Computed values

Compound & Space group & Case & Functional & Result & expt. \\
\hline
WSeS & C2/m & sheet, 2 layers & PET-OMAD-S+D3(BJ) (machine-learned potential) & energy of cleavage 0.9 J/m^2 & - \\
NaNbO2 & P63/mmc & - & PBEsol & frequency of the lowest Γ-point optical mode (negative values denote imaginary frequencies) 59.68 cm^-1; κ$_l$,avg (300 K) 30.75 W/m·K; phonon thermal conductivity perpendicular to the c-axis at 300 K 41.60 W/m·K; κ$_L$ along the c axis at 300 K 9.047 W/m·K; isotopically pure lattice thermal conductivity κ$_{pure}$ at 300 K, averaged over x, y and z 30.77 W/m·K & - \\
CaSr$_2$ICl$_5$ & Pca2$_1$ & - & r²SCAN & optical permittivity ε$_{opt}$ 3.06 & - \\
L12 Pd$_3$Ti & Pm$\bar{3}$m & - & r²SCAN & mean atomic volume 15 A^3/atom & volume = 13.94 Å³/atom (diffraction) \\
SnZnDy & P6$_3$/mmc & - & a learned potential, quasi-harmonic to first order, on a structure that the potential relaxed and DFT didn't & linear thermal expansion coefficient α$_c$ at 300 K calculated with a machine learning interatomic potential 15.1 ×10⁻⁶ K⁻¹ & - \\
MnCoS$_2$ & P$\bar{3}$m1 & - & r²SCAN & calculated density 4.68 g/cc; E$_{coh}$ 4.18 eV/atom & - \\
orthorhombic bismuth manganite & - & - & HSE06 & mean atomic volume 12 A^3/atom & - \\
Cd$_2$SSe & P$\bar{4}$m2 & (001)-plane biaxial strain: -2.4%, cell clamped out of plane & WC & hole effective mass (harmonic mean over directions) 0.184 m0 & - \\
half-Heusler PtMgSb & - & - & r²SCAN & magnetization M 0.0 μB/atom & - \\
Ir$_2$Ta$_2$B$_5$ & P$\bar{6}$m2 & spin-unpolarized & PBE & formation enthalpy -0.4 eV/atom & - \\
Ga4P3HS & Pmn21 & - & HSE06 & calculated minimum direct band gap 2.53 eV & - \\
Fe$_2$Tl$_7$O$_2$Cl$_8$ & I4/mmm & - & PBEsol & largest local moment 3.15 Bohr magnetons; saturation magnetic polarisation J$_s$ 0.00 T; magnitude of the spin polarisation P at the Fermi energy 0.0 %; E(lowest non-FM order) − E(FM) -248 meV per magnetic atom & - \\
Janus SnSSe & - & two-dimensional structure, 1L & PET-MAD-S 1.6+D3(BJ) (machine-learned potential) & energy of cleavage 0.3 J/m^2 & - \\
α-FeSO4 & Cmcm & start: r²SCAN & G0W0 from r²SCAN & G₀W₀(r²SCAN) bandgap 3.91 eV; minimum direct quasiparticle gap within a single spin channel (G_0W_0, r²SCAN starting point) 3.92 eV; spin splitting of the conduction band edge (r2SCAN+G0W0) 0.00 eV; quasiparticle spin splitting of the VB edge in r²SCAN-based G_0W_0 0.00 eV & - \\
FeRbSiO$_4$ & P6$_3$ & - & PBE & largest local moment 3.57 Bohr magnetons; saturation magnetic polarisation J$_s$ 0.00 T; E(lowest non-FM order) − E(FM) -28.6 meV per magnetic atom & - \\
Sn$_2$GeSe$_6$ & P$\bar{3}$1m & two-dimensional structure, layer count 2 & PBE+D3(BJ) & energy of cleavage 0.4 J/m^2 & - \\
OsAgO$_3$ & R$\bar{3}$c & - & r²SCAN linear response, Monte Carlo & antiferromagnetic ordering temperature T_N from linear-response exchange parameters 599 K & - \\
Li2Ti2O5 & C2/m & - & r²SCAN & magnetization M 0.0 μB/atom & - \\
AuLuGe & P6$_3$mc & (0001) biaxial strain, ε = +3% & PBE & density of states within about 0.2 eV of the Fermi energy 0.158 states/eV per atom & - \\
HgLiCsS$_2$ & I$\bar{4}$m2 & - & r²SCAN+rVV10 & calculated density 5.32 g/cc; formation energy ΔE$_{cp}$ relative to the most competing phases 8 meV/atom; E$_{coh}$ 2.92 eV/atom & - \\
ReBa$_2$O$_4$ & I4/mmm & - & r²SCAN linear response & magnon band width W$_{mag}$ (linear-response method) 285 meV; Curie-Weiss temperature from linear response -1136 K; magnon velocity from linear response 126.0 km s⁻¹; mean-field Néel temperature T_N from linear-response theory 1271 K & - \\
PbBr$_6$ & C2/m & - & r²SCAN & calculated density 4.60 g/cc; E$_{coh}$ 1.93 eV/atom & - \\
lanthanum diantimonide (LaSb$_2$) & I4/mmm & (101) face & r²SCAN+rVV10 & WF 4.2 eV & - \\
Li$_3$Br$_3$Cl$_2$O$_4$ & P2 & - & r²SCAN+rVV10 & formation enthalpy -0.8 eV/atom & - \\
copper tantalum sulfide (Cu$_3$TaS$_4$) & I$\bar{4}$2m & - & PBEsol & electron band mass 0.47 m0 & - \\
TiMnO$_4$ & P2$_1$/m & - & r²SCAN+U & largest local moment 2.65 Bohr magnetons; saturation magnetic polarisation J$_s$ 0.00 T; E(lowest non-FM order) − E(FM) 0.0 meV per magnetic atom & - \\
rock salt barium sulfide & Fm$\bar{3}$m & - & the Bethe-Salpeter equation (on r²SCAN's bands) & BSE binding energy of the lowest singlet exciton 0.285 eV; energy offset ΔE of the lowest optically bright exciton from the lowest singlet state 20 meV; total oscillator strength density of the lowest-lying bright exciton 1.86 per nm³; E(S$_1$) − E(T$_1$) 41.6 meV & - \\
rock salt indium phosphide & Fm$\bar{3}$m & - & r²SCAN & mean atomic volume 21 A^3/atom & InP (F-43m): volume = 25.03 Å³/atom (diffraction) \\
ZnO & F-43m & - & PBEsol & electron band mass 0.12 m0 & ZnO (P63mc): electron mass = 0.27 m_e (mean value) \\
Li$_8$Se$_3$S & Pm$\bar{3}$m & - & PET-OMAD-S (machine-learned potential) & formation enthalpy -1.3 eV/atom & - \\
SrSbI & P4/nmm & - & r²SCAN+rVV10 & calculated density 5.54 g/cc; E$_{coh}$ 3.48 eV/atom; electronic density of states at the Fermi level N(E$_F$) 0.166 per eV per atom & - \\
LaKTe$_2$ & R$\bar{3}$m & - & the study of doping limits (r²SCAN+rVV10, against HSE06's band edges) & p-type doping limit above the VBM 0.29 eV; n-type Fermi-level pinning position below the conduction band edge -0.40 eV & - \\